r²SCAN+U gives the random-alloy phase of BaMo0.25Zr0.75O3 (Pm-3m) an energy of formation of -3.42 eV/atom.
r²SCAN with HSE06 band edges predicts that Mn on the Zn site (Mn_{Zn}) in tetragonal ZnBeSi2As4 (I-4) (at the allowed chemical potentials that minimize its formation energy) (remark: further charges may be stable) has a formation energy with Fermi level at valence band top (charge -1) of 2.16 eV and a formation energy with Fermi level at valence band top (charge -2) of 4.46 eV.
DFT (r2SCAN) predicts that orthorhombic scandium germanide ScGe (Cmcm) (at T = 600 K) (remark: metallic, and in good metals electrons carry most of the heat; by r2SCAN, their part is 34 W/(m K) at 300 K; the lattice part leaves out scattering by electrons, so may be too high) has a lattice thermal conductivity (a) of 9.1 W/(m K), a lattice thermal conductivity (b) of 5.5 W/(m K) and a lattice thermal conductivity (c) of 9.2 W/(m K).
DFT (r2SCAN) predicts that monoclinic indium hafnium fluoride In3HfF9 (Cc) has a distance to the next valence band of 0.00 eV.
SOGGA11-X gives KNa2Au3SbP (R3m) (+1.6% biaxial strain in the (0001) plane) a calculated band gap of 2.32 eV.
DFT (r2SCAN) gives tetragonal intermetallic Pd4CuZn5 (P4/mmm) a unscreened plasma energy of free electrons of 6.96 eV, a least unscreened plasma energy over polarisations of 6.59 eV, a lowest plasmon of 11.80 eV, a plasmonic quality −ε1/ε2 at 633 nm of 1.2, a sunlight absorbed by an opaque piece of 28 % and a daylight through a 10 nm film of 42 %.
r²SCAN+rVV10 predicts that Cs2SrCaBi2 (P-4m2) has a mean electron mass of 0.20 m_e.
r²SCAN+rVV10 predicts that rhombohedral potassium lanthanum scandium sulfide K4La3ScS8 (R-3m) has an energy above hull of 32 meV/atom, a cohesive energy of 4.96 eV/atom and a density of 3.33 g/cm³.
r²SCAN+U shifted to the HSE06 gap predicts that monoclinic aluminum vanadium oxide Al2V4O9 (C2/c) has a calculated onset above band gap of 0.01 eV, an onset of direct absorption at 10 per μm of 2.67 eV, a direct absorption at 589 nm of 0.00 per μm and an efficiency of an ideal solar cell 0.5 μm thick by direct absorption of 15.6 %.
r²SCAN+rVV10 predicts that P42/nmc HfO2(001) on Fd-3m Ge(100) has a work of separation of 0.82 J/m², a shortest distance across of 1.94 Å and an interface dipole of -0.14 eV.
DFT (r2SCAN) predicts that tetragonal Ta5Si3 has a volume of 15.8 Å³/atom. As measured, it has a volume of 15.76 Å³/atom (diffraction).
DFT (PBEsol) predicts that BaCa2Sn4 (Immm) has a lowest optical phonon at the zone centre (negative if imaginary) of 37.06 cm⁻¹.